DFT results

Crystal & Symmetry & Case & Functional & Remark & Result & measured \\
\hline
Zr₃PdNi₃As₄ & Pm & - & PBEsol+DMFT & - & electronic heat capacity coefficient γ 4.90 mJ/(mol K²) & - \\
C54 TiSi₂ & - & spin-orbit: if heavy & r²SCAN with the coupling to phonons & - & Sommerfeld coefficient γ in r2SCAN, with any correction for spin-orbit coupling 3.26 mJ/(mol K²) & Sommerfeld coefficient = 3.36 mJ/(mol K²) (from 1.6 to 22 K, from the heat capacity, on a single crystal) \\
Ti₆NiBi₂ & P6̄2m & - & r²SCAN & - & energy above hull 12 meV/atom; cohesive energy 4.40 eV/atom; states at Fermi level 0.49 per eV per atom; unenhanced Sommerfeld coefficient 10.44 mJ/(mol K²); density 7.64 g/cm³; formation energy with spin-orbit coupling -0.231 eV/atom & - \\
Rb7BiO2 & Cmmm & - & r²SCAN+rVV10 & - & energy above hull 54 meV/atom; cohesive energy 2.22 eV/atom; states at Fermi level 0.03 per eV per atom; unenhanced Sommerfeld coefficient 0.8 mJ/(mol K²); density 3.90 g/cm³; formation energy with spin-orbit coupling -0.813 eV/atom & - \\
Rb3Na2InF9 & P-3m1 & - & r²SCAN & - & energy above hull 41 meV/atom; cohesive energy 3.75 eV/atom; states at Fermi level 0.28 per eV per atom; unenhanced Sommerfeld coefficient 10.1 mJ/(mol K²); density 3.97 g/cm³ & - \\
NbCoIr₂ & Cmcm & - & r²SCAN & - & energy above hull 7 meV/atom; cohesive energy 6.84 eV/atom; states at Fermi level 0.50 per eV per atom; unenhanced Sommerfeld coefficient 4.72 mJ/(mol K²); density 15.83 g/cm³; formation energy with spin-orbit coupling -0.483 eV/atom & - \\
V₂Co₄PtGeSi₄ & I4mm & - & PBEsol+DMFT & - & electronic heat capacity coefficient γ 50.62 mJ/(mol K²) & - \\
MgNi₃(0001) & P6₃/mmc & 8.2 Å thick film & PBEsol+DMFT & - & electronic heat capacity coefficient γ 56.36 mJ/(mol K²) & - \\
SrPd₈Ga₄ & I4/mmm & - & r²SCAN & - & energy above hull 76 meV/atom; cohesive energy 4.16 eV/atom; states at Fermi level 0.32 per eV per atom; unenhanced Sommerfeld coefficient 9.6 mJ/(mol K²); density 9.67 g/cm³ & - \\
BaPdIn3 & Cmcm & - & r²SCAN & - & energy above hull 2 meV/atom; cohesive energy 3.30 eV/atom; states at Fermi level 0.36 per eV per atom; unenhanced Sommerfeld coefficient 4.25 mJ/(mol K²); density 7.21 g/cm³ & - \\
YAgAl₃ & I4mm & - & r²SCAN & - & energy above hull 4 meV/atom; cohesive energy 3.96 eV/atom; states at Fermi level 0.20 per eV per atom; unenhanced Sommerfeld coefficient 2.30 mJ/(mol K²); density 4.71 g/cm³ & - \\
LaMg₉Ag₃ & C2/m & - & r²SCAN & - & energy above hull 0.0 meV/atom; cohesive energy 2.32 eV/atom; states at Fermi level 0.47 per eV per atom; unenhanced Sommerfeld coefficient 14.3 mJ/(mol K²); density 3.99 g/cm³ & - \\
Al & R3̄m & - & r²SCAN & - & energy above hull 24 meV/atom; cohesive energy 3.57 eV/atom; states at Fermi level 0.38 per eV per atom; unenhanced Sommerfeld coefficient 0.89 mJ/(mol K²); density 2.80 g/cm³ & Al (Fm-3m): cohesive energy = 3.42 eV per atom (sublimation energy); Al (fcc, Fm-3m): density = 2.7 g/cm³; Al (phase not stated): Sommerfeld coefficient = 1.35 mJ/(mol K²) (low temperature, low-temperature heat capacity) \\
Ni₈Rh₂Zn & C2/m & - & r²SCAN & - & energy above hull 49 meV/atom; cohesive energy 4.54 eV/atom; states at Fermi level 0.96 per eV per atom; unenhanced Sommerfeld coefficient 25.0 mJ/(mol K²); density 9.79 g/cm³ & - \\
ZrRuCoGe & F-43m & - & PBEsol+DMFT & - & electronic heat capacity coefficient γ 23.528 mJ/(mol K²) & - \\
a-Si₀.₅₄Mg₀.₄B₀.₀₆O₁.₅₇ & - & - & r²SCAN+rVV10 & a learned potential made the glass & vibrational entropy at 300 K 1.78 k_B per atom; zero-point energy 95.6 meV/atom & - \\
Sr₂MgAg₃Sb₄ & P4̄m2 & - & r²SCAN+rVV10 & - & energy above hull 51 meV/atom; cohesive energy 3.21 eV/atom; states at Fermi level 0.11 per eV per atom; unenhanced Sommerfeld coefficient 2.7 mJ/(mol K²); density 6.36 g/cm³; formation energy with spin-orbit coupling -0.574 eV/atom & - \\
K₂LiTiAs₂ & Ibam & - & r²SCAN+rVV10 & - & vibrational entropy (50 K) 22.2 J/(mol K); vibrational entropy (100 K) 70.8 J/(mol K); vibrational entropy (200 K) 149.4 J/(mol K); vibrational entropy (298 K) 203.4 J/(mol K); vibrational entropy (600 K) 304.2 J/(mol K); vibrational entropy (1000 K) 379.8 J/(mol K) & - \\
TiCo₅ & Cm & +1.5% biaxial (010) strain at constant perpendicular cell length & PBEsol+DMFT & - & electronic heat capacity coefficient γ 58.692 mJ/(mol K²) & - \\
YMgSn & I4/mmm & - & r²SCAN & - & energy above hull 0.0 meV/atom; cohesive energy 3.71 eV/atom; states at Fermi level 0.33 per eV per atom; unenhanced Sommerfeld coefficient 2.31 mJ/(mol K²); density 5.02 g/cm³; formation energy with spin-orbit coupling -0.680 eV/atom & - \\
V₂ZrS₄Te₂ & P3̄m1 & - & PBEsol+DMFT & - & electronic heat capacity coefficient γ 76.023 mJ/(mol K²) & - \\
BaY₄Ge₃Si₂O₁₇ & P2₁/m & - & first-order quasi-harmonic phonons in HSE06 (with r²SCAN's k-mesh correction) & - & mean linear thermal expansion at 300 K by HSE06 3.5 10⁻⁶/K; mean linear thermal expansion from 300 to 1000 K by HSE06 4.7 10⁻⁶/K; mean Grüneisen parameter at 300 K by HSE06 0.53; thermal pressure coefficient at 300 K by HSE06 1.13 MPa/K; Reuss bulk modulus at 300 K by HSE06 105.7 GPa; heat capacity at constant pressure at 300 K by HSE06 491 J/(mol K) & - \\
Hf2ZrVSe8 & C2/m & - & PBEsol+DMFT & - & electronic heat capacity coefficient γ 29.98 mJ/(mol K²) & - \\
amorphous As42Ge13Se45 & - & - & r²SCAN+rVV10 & a learned potential made the glass & vibrational entropy at 300 K 4.80 k_B per atom; zero-point energy 27.8 meV/atom & - \\